We ran DFT-r2SCAN on Zn₁₅Rh₂Sc₂ [R3̄m] and found that its formation energy relative to the convex hull is 74 meV/atom, its cohesion energy is 2.45 eV/atom, its electronic density of states at the Fermi level N(E_F) is 0.25 per eV per atom, its unrenormalised electronic heat capacity coefficient is 11.4 mJ/(mol K²) and its calculated density is 7.50 g/cm3.

When Ga₂AuCuO₄ [P6̄m2] is calculated with DFT-r2SCAN, the C_V at 50 K is 32.0 J/(mol K), the C_V at 100 K is 69.6 J/(mol K), the C_V at 200 K is 125.6 J/(mol K), the C_V at 298 K is 156.0 J/(mol K), the C_V at 600 K is 186.4 J/(mol K) and the C_V at 1000 K is 194.4 J/(mol K).

We ran PBEsol+DMFT on kotulskite (PdTe) [P6₃/mmc] (uniaxial strain ε = +1.2% along [11̄00]) and found that its γ is 2.496 mJ/(mol K²). Measurements on PdTe (P63/mmc) find a Sommerfeld coefficient of 6.3 mJ/(mol K²) (below 10 K, from the heat capacity, on a polycrystal).

We ran DFT-r2SCAN on GaMgLa [Pnma] and found that its formation energy relative to the convex hull is 62 meV/atom, its cohesion energy is 3.31 eV/atom, its electronic density of states at the Fermi level N(E_F) is 0.24 per eV per atom, its unrenormalised electronic heat capacity coefficient is 1.71 mJ/(mol K²) and its calculated density is 5.05 g/cm3.

When NbTaTiZr [F4̄3m] is calculated with DFT-r2SCAN, the formation energy relative to the convex hull is 90 meV/atom, the cohesion energy is 6.10 eV/atom, the electronic density of states at the Fermi level N(E_F) is 1.25 per eV per atom, the unrenormalised electronic heat capacity coefficient is 11.80 mJ/(mol K²), the calculated density is 8.97 g/cm3 and the SOC-corrected formation energy is 0.085 eV/atom.

When MgHfIrAl [F-43m] is calculated with DFT-r2SCAN, the C_V at 50 K is 23.6 J/(mol K), the C_V at 100 K is 54.0 J/(mol K), the C_V at 200 K is 81.6 J/(mol K), the C_V at 298 K is 90.8 J/(mol K), the C_V at 600 K is 97.2 J/(mol K) and the C_V at 1000 K is 98.8 J/(mol K).

We ran PBEsol+DMFT on Al₃CuTi₂ [R3̄m] and found that its γ is 19.218 mJ/(mol K²).

We ran r2SCAN, harmonic on Ta₂HfC₂ [Immm] and found that its DFT (r2SCAN) vibrational entropy at T = 298 K is 115.5 J/(mol K), its highest q = 0 phonon frequency from the analytic part of the r2SCAN dynamical matrix is 648 1/cm, its frequency of the most unstable phonon mode from r2SCAN (negative, or 0 if all modes are stable) is 0 1/cm, its lowest optical phonon frequency ω_opt(Γ) in r2SCAN (< 0 if imaginary) is 118 1/cm, its r²SCAN mean phonon frequency is 343 1/cm and its vibrational zero-point energy at the r²SCAN level is 63.8 meV/atom.